DFT results

1. HfZrO4 in Pc, Sr on Hf's site next to Ta on Hf's site, an ordered alloy: r²SCAN (remark: the host may rearrange around Sr_Hf–Ta_Hf(+2); the host may rearrange around Sr_Hf(+1)) binding energy of the complex ((Sr_Hf-Ta_Hf) (q = +2) formed from Sr_Hf (q = +1) + Ta_Hf (q = +1), positive = bound) 0.13 eV
2. La4Ni4Ge2AsP in Imm2, No. 44: LDA electronic density of states near the Fermi level (within about 0.4 eV) 0.719 states/eV per atom
3. Th2O(PO4)2 in Cmce, No. 64, H interstitial (H_i), in the growth that favours it most: r2SCAN with HSE06 band edges defect formation energy ΔH_D,q (q = +1, E_F = E_V) -2.73 eV, defect formation energy ΔH_D,q (q = -1, E_F = E_V) 6.21 eV
4. TaO in R-3m, No. 166, at 4 GPa: r²SCAN electronic density of states near the Fermi level (within about 0.2 eV) 0.397 states/eV per atom, Fermi-surface average of v_F 8.288 10⁵ m/s
5. Au: r²SCAN formation energy from the elements 0.00 eV/atom
6. Mn6ZnGaN2 (100) surface in Fm-3m, No. 225: r²SCAN (remark: on the Mn2ZnGa side of (100), next to Mn) r²SCAN barrier height E_b for dissociative chemisorption of gaseous H2 0.28 eV, r2SCAN transition-state energy for H2 dissociation 0.28 eV
7. Cr4V2O9 in P-3c1, No. 165: r2SCAN+U maximum sphere-projected spin moment 2.41 Bohr magnetons, energy difference E_non-AM − E_AM between the most stable non-altermagnetic and altermagnetic orders -2.2 meV per magnetic atom
8. BN in F-43m, -2% biaxial strain in the (111) plane: GGA-PBEsol static dielectric constant κ 6.7 [experimental value: unstrained BN (F-43m): static permittivity = 7.1 (300 K, infrared reflectivity)]
9. BaTa2F11 in Ibam, No. 72: r²SCAN magnetic moment per atom 0.07 μB per atom
10. NiV2F12 in P-1, No. 2, sheet, 2 layers: rVV10 magnetic moment per atom 0.13 μB per atom
11. NiTeS2 in R-3m: r²SCAN mean Ni Bader volume 9.8 Å3, mean Te Bader volume 28.5 Å3, mean S Bader volume 20.7 Å3
12. Ba2SrTi2O7 in Fmm2, No. 42: HSE06 calculated smallest direct gap 4.05 eV, calculated band gap with SOC 3.82 eV, D_calc 5.70 g/cm^3, decomposition energy ΔE_d (compound minus competing phases) 21 meV per atom
13. Li(O2)4 in R-3m, No. 166: r²SCAN root-mean-square displacement of Li along one axis at 0 K 0.102 Å, root-mean-square displacement of O along one axis at 0 K 0.084 Å
14. MgMnV4O12 in P1, No. 1: r2SCAN+U EFG tensor eigenvalue V_zz for Mg 0.63 ×10²¹ V/m², (V_xx − V_yy)/V_zz at the Mg site 0.47, magnitude of the Mg quadrupole coupling constant 3.02 MHz, max. NQR freq. (Mg) 0.870 MHz, EFG tensor eigenvalue V_zz for Mn 2.96 ×10²¹ V/m², (V_xx − V_yy)/V_zz at the Mn site 0.78
15. La2MnZnN in P4/mmm: r²SCAN Mn–N nearest-neighbor distance 1.91 Å, La–N nearest-neighbor distance 2.64 Å, La–Zn nearest-neighbor distance 3.26 Å
16. Cu2AgB in R3m, on the lattice of Pd2AgB: HSE06 (remark: doubtful: the k-mesh, or the interpolation on it, may be too coarse) electronic density of states near the Fermi level (within about 0.2 eV) 0.239 states/eV per atom, Fermi-surface average of v_F 8.551 10⁵ m/s
17. SrAg2GeSe4 in I222: r2SCAN + SOC spin splitting of the valence band 0.00 meV, linear-in-k valence-band spin-splitting parameter 0.09 eV Å, conduction band spin-splitting energy 0.00 meV, coefficient α of the linear-in-k spin splitting in the conduction band 0.07 eV Å
18. triclinic BiNbO4, substitutional F impurity at the O site (FO), site 2i at 0.46 0.17 0.86: HSE06 (remark: further charges may be stable) trap level E_t − E_v (+/0) 3.23 eV, donor ionization energy (+/0) 0.62 eV
19. Ti4GaAl in P4/mmm, No. 123: r²SCAN volume 16.4 Å3/atom
20. Cs2BaPbV2O8 in P21, No. 4: HSE06 calculated smallest direct gap 5.28 eV, calculated band gap with SOC 4.92 eV
21. LiCuSbO4 in Imma: r²SCAN absolute value of the spin moment μ_S at the Cu site (SOC included) 0.67 Bohr magnetons, net spin moment with SOC 1.00 μB per formula unit
22. Rb2PtSe2 in Immm, No. 71: HSE06 ε_inf 5.23, refractive index (RI) 2.29, n_max − n_min 0.833, reflectance in the transparent region below the gap 0.153, electronic polarizability α_e 20.0 Å³ per formula unit
23. Ta2Nb4Mo in P-1, No. 2: r²SCAN 5d orbital population per Ta atom (occupied states) 3.9, band center ε_5d − E_F of occupied Ta states -1.79 eV, 4d orbital population per Nb atom (occupied states) 4.3, band center ε_4d − E_F of occupied Nb states -1.73 eV, 4d orbital population per Mo atom (occupied states) 5.3, band center ε_4d − E_F of occupied Mo states -1.98 eV
24. CsRbAg2HfTe4 in P2: r2SCAN+rVV10 Hf–Te nearest-neighbor distance 2.74 Å, Ag–Te nearest-neighbor distance 2.81 Å, Rb–Te nearest-neighbor distance 3.80 Å, Cs–Te nearest-neighbor distance 3.88 Å
25. YZnSi in I41md, No. 109: r²SCAN ρ × λ (worst axis) 17.5 ×10⁻¹⁶ Ω m²
26. Th2S5 in Pbcn: r²SCAN mean Th Bader volume 19.5 Å3, mean S Bader volume 22.2 Å3
27. Mg(OH)F in Pnma, (100) surface, ending in F over Mg, from the bulk band edges: r²SCAN surface electron affinity 1.78 eV
28. PtNi2Ge4 in R-3m, No. 166, +2.4% biaxial strain in the (0001) plane, other dimensions held: r²SCAN average nearest-neighbour interatomic distance 2.487 Å, shortest Pt–X distance (X in the first shell) 2.573 Å, maximum distance from Pt to its first-shell neighbors 2.623 Å
29. Al2Rh in C2/m, No. 12: r²SCAN bulk resistivity at room temperature 32.4 μΩ-cm
30. Ni(SeO3)2 in P21/c, No. 14: HSE06 ε_inf 5.39, refractive index (RI) 2.32, n_max − n_min 0.289, reflectance in the transparent region below the gap 0.158, electronic polarizability α_e 16.6 Å³ per formula unit
31. La3Ga3Al2SnO14 in P321, holes: HSE06 + SOC (PF/τ)_max (300 K) 12 ×10¹⁰ W/(m K² s), (PF/τ)_max (600 K) 14 ×10¹⁰ W/(m K² s), (PF/τ)_max (900 K) 14 ×10¹⁰ W/(m K² s)
32. Sn2SF2 in C2/m, No. 12: r2SCAN+rVV10 convex hull distance ΔE_hull 51 meV per atom, atomization energy per atom 3.98 eV/atom, D_calc 5.07 g/cm^3, formation energy per atom including spin-orbit coupling -1.614 eV/atom